DFT results

crystal	symmetry	case	theory	result
ordered Mg0.5Cd0.5SiP2	#82	n-type carriers	r2SCAN+SOC	Seebeck coefficient at room temperature and a carrier concentration of 1e+18 cm⁻³ -378 μV K⁻¹; Seebeck coefficient at room temperature and a carrier concentration of 1e+19 cm⁻³ -190 μV K⁻¹; Seebeck coefficient at room temperature and a carrier concentration of 1e+20 cm⁻³ -63 μV K⁻¹; Seebeck coefficient at room temperature and a carrier concentration of 1e+21 cm⁻³ -32 μV K⁻¹
beta-GaS	#194	-	r2SCAN+rVV10	mean Ga Bader volume 15.6 Å3; mean S Bader volume 27.5 Å3
NaYbSe2	#166	-	r2SCAN meta-GGA	B/G 1.68; longitudinal elastic wave velocity (v_l) 3.50 km/s; v_t 2.02 km/s; v_m 2.24 km/s; Debye characteristic temperature 228 K; minimum phonon thermal conductivity 0.49 W m-1 K-1
La2RhIrP2O2	#115	-	r2SCAN meta-GGA	mean La Bader volume 19.2 Å3; mean Rh Bader volume 16.8 Å3; mean Ir Bader volume 19.6 Å3; mean P Bader volume 19.1 Å3; mean O Bader volume 13.2 Å3
ZnGaAlO4	#74	-	r2SCAN meta-GGA	second-order elastic constant C44 133 GPa; second-order elastic constant C55 132 GPa; second-order elastic constant C66 61.8 GPa
monoclinic CoSb2	#14	-	HSE06+SOC	intrinsic S at room temperature along the principal axis with the smallest σ 35 μV K⁻¹; intrinsic S at T = 600 K along the principal axis with the smallest σ 52 μV K⁻¹; intrinsic S at T = 900 K along the principal axis with the smallest σ 62 μV K⁻¹
ordered Mg0.8Hg0.2S	#82	-	a hybrid's calculation of manganese's light (HSE06 ΔSCF on r2SCAN+U's structure, scaled to measurement)	Mn²⁺ emission energy 2.176 eV
WVO4	I41md	-1.5% uniaxial strain along [100]	DFT (PBEsol)	average volume per atom 10 Å^3/atom